formula & space group & case & method & remark & result & measured \\
\hline
ordered AlP$_{0.5}$Sb$_{0.5}$ & #26 & at 2 gigapascals & DD-RSH-CAM & - & calculated smallest direct gap 1.385 eV & - \\
CO$_2$ & #20 & - & hybrid DFT (HSE06) & - & calculated smallest direct gap 9.290 eV & - \\
NaHTe & #129 & - & HSE06+D3 & - & calculated smallest direct gap 3.072 eV; median photon energy hν for optical transitions 6.499 eV & - \\
Al$_2$MgO$_4$ & #63 & - & TASK & - & calculated smallest direct gap 7.745 eV & - \\
MgCu2SiS4 & Pmn21 & +1% biaxial strain in the (001) plane & hybrid DFT (HSE06) & - & calculated smallest direct gap 3.045 eV & unstrained MgCu2SiS4 (Pmn21): band gap 3.2 eV (powder, UV/Vis/NIR diffuse reflectance) \\
Ga$_2$InN$_3$ & #44 & biaxial ε$_∥$ = -1%, (100) plane & DD-PBE0 & - & calculated smallest direct gap 1.783 eV & - \\
Cu$_3$TlSe$_2$ & #12 & biaxial ε$_∥$ = +3%, (001) plane & r²SCAN50 & - & calculated smallest direct gap 3.518 eV; strain energy 5.532 meV/atom; mean in-plane stress (negative in compression) 1.387 GPa & - \\
alpha-Bi2O3 & P21/c & -0.8% biaxial strain in the (001) plane & evGW0@PBEsol & - & calculated smallest direct gap 3.533 eV & unstrained Bi2O3 (β, tetragonal, P-421c): band gap 2.58 eV \\
ordered W$_{0.25}$Mo$_{0.75}$Se$_2$ & #187 & +1.5% [11$\bar{2}$0] uniaxial strain & HSE06+D3(BJ) & - & calculated smallest direct gap 1.819 eV; strain energy 2.706 meV/atom; uniaxial stress (+ tensile, − compressive) 2.999 GPa & - \\
rhombohedral AlBiO$_3$ & - & biaxial ε$_∥$ = +0.5%, (11$\bar{2}$0) plane & DD-r²SCANH & - & calculated smallest direct gap 4.855 eV & - \\
In$_2$BaO$_4$ & #227 & at 3 gigapascals & hybrid DFT (HSE06) & - & calculated smallest direct gap 3.374 eV & In2BaO4 (monoclinic, P21/c) at ambient pressure: band gap 2.8 eV (powder, diffuse reflectance) \\
Bi4Sb2S3 & P-3m1 & - & DSH+SOC & doubtful: the gap is so narrow that the bands may be crossed or inverted & calculated smallest direct gap 0.233 eV & - \\
NaBaTiBiO6 & #216 & -0.5% biaxial strain parallel to (001) & GW (G0W0 from PBE) & - & calculated smallest direct gap 2.541 eV & - \\
TaYO$_4$ & #4 & - & LAK & - & calculated smallest direct gap 3.974 eV & TaYO4 (C2/c): band gap 5.0 eV (transmittance) \\
CoI3 & R-3 & sheet, 3 layers & TM & - & calculated smallest direct gap 0.924 eV & - \\
YAlO3 & Pnma & +2% biaxial strain in the (100) plane & DD-PBE0 & - & calculated smallest direct gap 7.781 eV & - \\